DFT results

Task: estimate the HSE06 result for CaLaCu2Si4 [Amm2].
Answer: computed band gap 0.0 eV

Task: estimate the G0W0 with spin-orbit coupling result for KTlGeS3 [C2/m].
Answer: computed band gap 3.1 eV

Q: What does r²SCAN give for Mn3Se2S4 [Pbca]?
A: The computed band gap is 0.9 eV.

Task: estimate the vdW-DF3-opt1 result for CrB-type ScSi [Cmcm] (+2% biaxial strain in the (100) plane).
Answer: computed band gap 0.0 eV
In the lab, unstrained ScSi (Cmcm) shows a band gap of 0 eV (metallic, no gap).

Q: What does N12-SX give for AgCNS [C2/c] (-3% uniaxial strain along [100])?
A: The computed band gap is 3.4 eV.
Experimentally, AgCNS (C2/c) has a band gap of 3.4 eV (powder, nanostructure, diffuse reflectance).

Task: estimate the HSE06 result for Li5NbO5 [C2/m].
Answer: computed band gap 5.1 eV

Q: What does HSE06 give for BaPt2Au4 [I4/mmm]?
A: The computed band gap is 0.0 eV.

Q: What does r2SCAN+U give for Fe2VO4 [C2/m]?
A: The computed band gap is 0.8 eV.

Q: What does r²SCAN give for MnAl2VSe5 [P3m1]?
A: The computed band gap is 0.8 eV.

Q: What does r²SCAN give for YMg5Pd2 [Immm]?
A: The computed band gap is 0.0 eV.

Task: estimate the evGW0@r2SCAN result for C2H2N2O [Pnma] (external pressure of 2 GPa).
Answer: computed band gap 7.4 eV

Q: What does HSE06 give for wurtzite-stannite MgCu2SiSe4 (applied [010]–[100] shear of +2.25%)?
A: The computed band gap is 2.1 eV.

Q: What does HSE06 give for In4Sb2S9 [P-3c1]?
A: The computed band gap is 1.5 eV.

Task: estimate the r²SCAN result for AcNbO4 [I41/a].
Answer: computed band gap 5.0 eV

Q: What does HSE06 give for ordered W0.75Mo0.25S2 [P-6m2]?
A: The computed band gap is 1.3 eV.
In experiments on W0.75Mo0.25S2 (alloy, P63/mmc), the band gap is 2.27 eV (1 layer, 300 K, scanning tunnelling spectroscopy).

Q: What does HSE06 give for CsCrP2Se2S5 [C2]?
A: The computed band gap is 2.8 eV.

Q: What does HSE06 give for rhabdophane-type NdPO4 (remark: 4f levels left out)?
A: The computed band gap is 7.0 eV.

Q: What does SCAN give for HfHgS2 [R-3m]?
A: The computed band gap is 0.4 eV.

Q: What does SCAN give for Cd2PbSTe2 [P3m1] (with the lattice vectors of Cd2HgSTe2)?
A: The computed band gap is 1.0 eV.

Task: estimate the PBEsol result for ordered Ba0.5Ca0.5Si2 [P6/mmm] (2/2 superlattice).
Answer: computed band gap 0.0 eV

Q: What does DD-r2SCANH+SOC give for Cs2CoS2F [P-3m1]?
A: The computed band gap is 2.4 eV.

Task: estimate the HSE06 result for Gd4OsBr4 [C2/c].
Answer: computed band gap 0.8 eV

Task: estimate the PBEsol result for YScTi2V2Ir4 [C222] (biaxially strained by -1.5% in the (001) plane).
Answer: computed band gap 0.0 eV

Q: What does HSE06 give for V2TaSn [Cmcm] (biaxially strained by -1.5% in the (001) plane)?
A: The computed band gap is 0.0 eV.